crystal & symmetry & case & theory & calculated direct band gap [eV] & measured \\
\hline
ordered Sn$_{0.5}$Si$_{0.5}$O$_2$ & P2 & - & PBEsol & 2.382 & - \\
AlN (aluminum nitride) & - & - & GW (G0W0@PBEsol) & 5.779 & band gap = 6.2 eV (wurtzite, 298 K) \\
ordered ZnS$_{0.5}$Te$_{0.5}$ & R3m & -1.5% uniaxial strain along [0001], other dimensions held & PBE+U & 0.528 & - \\
LaLuO$_3$ (lanthanum lutetium oxide) & R$\bar{3}$c & - & HSE06 & 5.668 & LaLuO3 (Pnma): optical gap = 5.6 eV (at an unstated temperature, on a single crystal) \\